With r²SCAN, we obtain for ThMo2Si2C in P4/mmm a states at the Fermi level per eV per atom of its element (Th 6d) of 0.31, a states at the Fermi level per eV per atom of its element (Th 5f) of 0.21, a states at the Fermi level per eV per atom of its element (Mo 4d) of 0.73, a states at the Fermi level per eV per atom of its element (Si 3p) of 0.14 and a states at the Fermi level per eV per atom of its element (C 2p) of 0.12. With EAM (force field), we obtain for Zr2Co2Ni in Immm (remark: without LO-TO splitting) a highest zone-center phonon frequency of 324 cm⁻¹. Calculations on cotunnite HfO2 in Pnma (-3% uniaxial strain along [010]) with PBEsol yield a volume of 9.6 Å³ per atom. Experiment gives unstrained HfO2 (P21/c) a volume of 11.53 Å³/atom (diffraction). Calculations on SrRuTeO6 in P312 with r²SCAN yield a mean electron effective mass of 25.00 electron masses. Calculations on LaCu2Al3 in P6/mmm with PBEsol (remark: without LO-TO splitting) yield a highest zone-center phonon frequency of 416 cm⁻¹. Calculations on InAlTe3 in Cc with r²SCAN yield a refractive indices for light polarised (at θ = 71° from z and φ = 0° from x) of 2.807, a refractive indices for light polarised (along b) of 2.850 and a refractive indices for light polarised (at θ = 19° from z and φ = 180° from x) of 2.951. With r²SCAN, we obtain for the (20-1) surface of Bi2RuO6 in C2/m (terminated by O over O, O and RuO) an outer atoms move out from slab middle (O) of 0.29 Å. With r²SCAN, we obtain for La2YSc in C2/m a cohesive energy of 3.94 eV/atom and a density of 5.28 g/cm³. Calculations on conduction electrons in BaZn2(BO3)2 in P212121 with r2SCAN + spin-orbit coupling yield a Seebeck coefficient at 900 K (doping 1e+18 per cm³) of -543 μV/K, a Seebeck coefficient at 900 K (doping 1e+19 per cm³) of -346 μV/K and a Seebeck coefficient at 900 K (doping 1e+20 per cm³) of -163 μV/K. Calculations on YMg30VO32 in P4/mmm with r2SCAN+U yield a mean Bader basin volume (Y) of 11.1 Å³, a mean Bader basin volume (Mg) of 4.6 Å³, a mean Bader basin volume (V) of 9.6 Å³ and a mean Bader basin volume (O) of 14.4 Å³. Calculations on an aluminum dopant on a silicon site (AlSi) in BaY4Si5O17 in P21/m (site 2e, (x, y, z) = (0.06, 0.25, 0.78), μ limit with the lowest defect E_form) with r2SCAN with HSE06 band edges (remark: further charges may be stable) yield a formation energy with Fermi level at valence band top (charge 0) of 1.64 eV and a formation energy with Fermi level at valence band top (charge -1) of 3.02 eV. With r2SCAN+rVV10, we obtain for BaUP2S8 in P42/mbc a magnetisation of 0.076 T.